First-principles data

[DFT-HSE06] CdBeTe2 (I-42d), Li on Cd's site: (0/−) charge transition level above the VBM = 0.06 eV, (0/−) charge transition level below the CBM = 2.68 eV
[DFT-r2SCAN] Sm2ThS5 (Pnma, no. 62): bulk/shear modulus ratio = 1.89, vl = 4.59 km/s, transverse wave speed cT = 2.56 km/s, average sound velocity = 2.85 km/s, θD = 298 K, lower limit of lattice thermal conductivity = 0.67 W/(m K)
[DFT-r2SCAN] CaAu2ZnGa2 (P-3m1, no. 164): DOS at EF with SOC = 0.31 per eV per atom
[DFT (LDA)] NiCo2Ge2 (P4/mbm): N(E) within ~0.2 eV of EF = 0.695 states/eV per atom
[rev-vdW-DF2] SiTeS4 (P2/m, no. 10): calculated E_gap = 0.45 eV
[DFT-PBEsol] InGaAl2N4 (P-42c, no. 112): calculated maximum gap around the Fermi energy = 2.046 eV, calculated E_gap (HOMO-LUMO) = 2.046 eV
[DFT-HSE06] orthorhombic lithium gallium disulfide: calculated E_gap = 4.30 eV; vs observed: band gap = 4.15 eV
[DFT-r2SCAN] Mo2CoRh (Pmmm, no. 47): antiferromagnetic-to-paramagnetic transition temperature = 251 K, magnetic transition temperature (MFA) = 379 K, Curie–Weiss temperature = -464 K, width of the magnon spectrum = 207 meV, maximum magnon propagation speed = 110 km/s, lowest magnon propagation speed = 52 km/s
[r2SCAN+U] Cs2Cu3CoF10 (P-1, no. 2): atomic volume = 15.5 A^3/atom
[DFT-r2SCAN] uranium trisilicide (Pm-3m, no. 221): absolute local spin moment on U including SOC = 0.72 μ_B
[DFT-r2SCAN] Sr4Ru4O11 (P1, no. 1), at 300 kelvin: phonon frequency below which 50% of the heat is carried for a grain size of 100 nm = 89 cm⁻¹, phonon frequency below which 90% of the heat is carried for a grain size of 100 nm = 555 cm⁻¹
[DFT-r2SCAN] Sc2CoGaSe (P4/nmm, no. 129): formation enthalpy = -1.03 eV atom⁻¹
[r2SCAN+rVV10] Ca2Zn2Bi3 (C2/m, no. 12): dNN(Zn–Bi) = 2.76 Å, dNN(Ca–Bi) = 3.17 Å
[r2SCAN+rVV10] Pu3Cl7F (Cm, no. 8): saturation magnetization = 0.58 T, spin polarization at the Fermi level = 100 %
[DFT-r2SCAN] Nb3TaVN5 (Cm, no. 8), (001) in-plane biaxial strain of +2% (remark: doubtful: the average over energy may be far from the value at the Fermi level itself, and can even change the other way): N(E) within ~0.2 eV of EF = 0.090 states/eV per atom
[DFT-r2SCAN] LaBiO3 (R-3, no. 148), at 300 kelvin: phonon frequency at which cumulative κ_lat reaches 50% of the total = 41 cm⁻¹, phonon frequency at which cumulative κ_lat reaches 90% of the total = 268 cm⁻¹
[DFT-r2SCAN] Ca2Ru2Si2C (C2/m, no. 12): mean Bader charge on calcium atoms = 1.40 e, mean Bader charge on ruthenium atoms = -0.70 e, mean Bader charge on silicon atoms = -0.18 e, mean Bader charge on carbon atoms = -1.05 e
[DFT-PBEsol] delafossite copper(I) chromite: elastic stiffness coefficient c33 = 508 GPa, elastic stiffness coefficient c44 = 34.2 GPa, elastic stiffness coefficient c66 = 53.5 GPa; vs observed: C33 = 470 GPa (experimental value quoted from Aktas et al.)
[r2SCAN+rVV10 with HSE06 band edges] 2H-tungsten(IV) selenide (P6_3/mmc, no. 194), H_Se: number of unpaired electrons in the +1 charge state = 0.00, number of unpaired electrons in the 0 charge state = 1
[DFT-r2SCAN] Ga8Al (I4/mmm): smallest aluminum–aluminum separation d_min = 2.76 Å, smallest gallium–gallium separation d_min = 2.76 Å
[B3LYP] SrCu2O2 (I4_1/amd, no. 141): total magnetic moment per atom = 0.00 μB per atom
[DFT-r2SCAN] Mg2SiSe4 (Pnma, no. 62): pressure shift rate of the highest-frequency vibrational mode = 5.8 cm-1/GPa, Grüneisen constant of the highest-frequency vibration = 0.61, minimum mode Grüneisen parameter γ_min (ω ≥ 50 cm-1) = 0.0, bulk modulus = 48 GPa
[DFT-r2SCAN] Sc4PtGa3 (Pmm2, no. 25): ρ × λ (worst axis) = 54.7 ×10⁻¹⁶ Ω m²
[DFT-r2SCAN] LaAu11Al (C2/m, no. 12): Fermi-level DOS projected onto La 5d orbitals (per eV per La atom) = 0.57, Fermi-level DOS projected onto La 4f orbitals (per eV per La atom) = 0.093, Fermi-level DOS projected onto Au 5d orbitals (per eV per Au atom) = 0.077, Fermi-level DOS projected onto Al 3p orbitals (per eV per Al atom) = 0.36